Calculated properties

Crystal	Symmetry	System	measured	Functional	Remark	Result
NiZn/GaSb(110) stack	-	-	-	r²SCAN with HSE06 band edges	this method failed its lab check	φBn 0.34 eV; φBp 0.19 eV
Ru₂ZnB	P6̄m2, hexagonal	spin-orbit: if heavy	-	phonons alone in r²SCAN, at 300 K	-	ρph(300 K) from r2SCAN with any SOC correction 15.74 μΩ-cm; conduction-electron mean free path at 300 K calculated with r2SCAN plus any correction for spin-orbit interaction 5.8 nm
WCo₃Al₂	P4/mmm, tetragonal	biaxial ε∥ = +1.5%, (001) plane	-	HSE06	-	lowest zone-center optical phonon frequency (negative if imaginary) 119.1 1/cm
Sb₂Te₅	Fdd2, orthorhombic	-	-	r²SCAN0	doubtful: it relaxed to a cell whose proportions differ from the given one's by over 8%	calculated minimum direct band gap 2.340 eV
Ca₂LuRuO₆	C2/m, monoclinic	-	-	r2SCAN	-	distance to the convex hull 26 meV per atom; cohesive energy of the solid 5.90 eV atom⁻¹; calculated density 5.97 g/cm^3
CaWO₄	I4₁/a, tetragonal	O monovacancy (V_O)	-	r²SCAN with HSE06 band edges	further charges may be stable	emission bandwidth at 300 K for electron capture by a center of charge +2 0.76 eV
ferroelectric Sn₂P₂S₆	-	-	volume = 22.86 Å³/atom (diffraction)	HSE06+D3	-	cell volume per atom 21.8 A^3/atom
NdCuS₂	P2₁/c, monoclinic	F atom occupying a S lattice site (F_S), site multiplicity 4, Wyckoff letter e, coordinates 0.09 0.73 0.5	-	r²SCAN with HSE06 band edges	4f levels left out	charge-state transition level (+1/0) referenced to the VBM 2.05 eV; charge-state transition level (+1/0) under the CBM 0.02 eV
AuGaS₂	R3̄m, rhombohedral	-	-	r2SCAN	-	occupied S 3p band centre relative to the VBM -3.23 eV
Cd8S6SeTe	R3m	+1% uniaxial strain along [0001]	-	Stillinger-Weber (force field)	without LO-TO splitting	maximum zone-center phonon frequency (no LO-TO splitting) 373 1/cm
CoNi₂	Immm, orthorhombic	-	-	r2SCAN	-	saturation magnetization 1.20 T; spin polarisation at the Fermi level -64 %
LiBeB₁₄	Imma, orthorhombic	-	-	r2SCAN	-	EFG tensor eigenvalue Vzz for Li 0.08 ×10²¹ V/m²; ηQ(Li) 0.32; Li quadrupolar coupling constant CQ (absolute value) 0.079 MHz; highest Li NQR frequency 0.040 MHz; EFG tensor eigenvalue Vzz for Be -0.64 ×10²¹ V/m²; ηQ(Be) 0.93